We ran r²SCAN on FeCoB3 (space group Cmcm) and found that its bulk elastic modulus is 237 GPa.
We ran r²SCAN on Au2Ga2Sn (space group P63/mmc) and found that its bulk elastic modulus is 88 GPa.
When NiRhAl2 (space group P4/mmm) is calculated with r²SCAN, the bulk elastic modulus is 194 GPa.
When SnNb3O6 (space group P63/mcm) is calculated with r²SCAN, the bulk elastic modulus is 123 GPa.
When TaNi5Al4 (space group P4/mmm) is calculated with r²SCAN, the bulk elastic modulus is 187 GPa.
When SrGa3Ge (space group I4mm) is calculated with LDA, the bulk elastic modulus is 62 GPa.
We ran r²SCAN on KYbS2 (space group R-3m) and found that its bulk elastic modulus is 45 GPa.
When Sr2RhRuO8 (space group P1) is calculated with r²SCAN, the bulk elastic modulus is 62 GPa.
We ran SevenNet-0 (machine-learned potential) on Nb2WMo (space group Fm-3m) and found that its bulk elastic modulus is 236 GPa.
When Au2AlTe3 (space group Cc) is calculated with r²SCAN+rVV10, the bulk elastic modulus is 60 GPa.
We ran r²SCAN+D4 on PtSe (space group P42/mmc) and found that its bulk elastic modulus is 122 GPa.
When BaLaAg2Sb2 (space group P-3m1) is calculated with r²SCAN+rVV10, the bulk elastic modulus is 56 GPa.
When Ni2IrZn8 (space group C2/m) is calculated with r²SCAN, the bulk elastic modulus is 138 GPa.
We ran MACE-MPA-0+D3(BJ) (machine-learned potential) on KLiCdO2 (space group C2/m) and found that its bulk elastic modulus is 49 GPa.
When Ba6IrAu (space group R3) is calculated with r²SCAN, the bulk elastic modulus is 11 GPa.
We ran r²SCAN on SrMg2Pd (space group Cmcm) and found that its bulk elastic modulus is 38 GPa.
When YCu4Ag (space group F-43m) is calculated with r²SCAN, the bulk elastic modulus is 118 GPa.
When NaNiO2 (C2/m) is measured, the bulk modulus is 119.6 GPa (monoclinic Jahn-Teller distorted layered, 290 K, high-pressure neutron powder diffraction). When monoclinic sodium nickel dioxide is calculated with revPBE+D3, Reuss's bound, as under hydrostatic pressure, the bulk elastic modulus is 114 GPa.
When Sr2Sc2Bi2As (space group I4/mmm) is calculated with r²SCAN+rVV10, the bulk elastic modulus is 47 GPa.
When RbLi6TaO6 (space group R-3m) is calculated with r²SCAN, the bulk elastic modulus is 102 GPa.
We ran r²SCAN on HfNi4As2 (space group P42/mnm) and found that its bulk elastic modulus is 191 GPa.
We ran r²SCAN on Ag2HgSiSeS3 (space group Cm) and found that its bulk elastic modulus is 54 GPa.
When Zr3Te2 (space group I4/mmm) is calculated with r²SCAN, the bulk elastic modulus is 41 GPa.
When Zr2Ni4ZnAl (space group P-3m1) is calculated with r²SCAN, the bulk elastic modulus is 159 GPa.
We ran r²SCAN+U on MgNi2O4 (space group Cm) and found that its bulk elastic modulus is 179 GPa.
When NiPd2B (space group Pmma) is calculated with r²SCAN, the bulk elastic modulus is 203 GPa.
We ran r²SCAN on Nb5Bi4 (space group I4/m) and found that its bulk elastic modulus is 83 GPa.
When BaPdZn2 (space group Cmcm) is calculated with r²SCAN, the bulk elastic modulus is 48 GPa.
We ran HSE on RbSnInCl6 (space group P312) and found that its bulk elastic modulus is 13 GPa.
When YCoAl3 (space group Pnma) is calculated with r²SCAN, the bulk elastic modulus is 101 GPa.
When BaPdF5 (space group P-1) is calculated with r²SCAN, the bulk elastic modulus is 44 GPa.
We ran r²SCAN on MgCo2Al (space group P4/mmm) and found that its bulk elastic modulus is 91 GPa.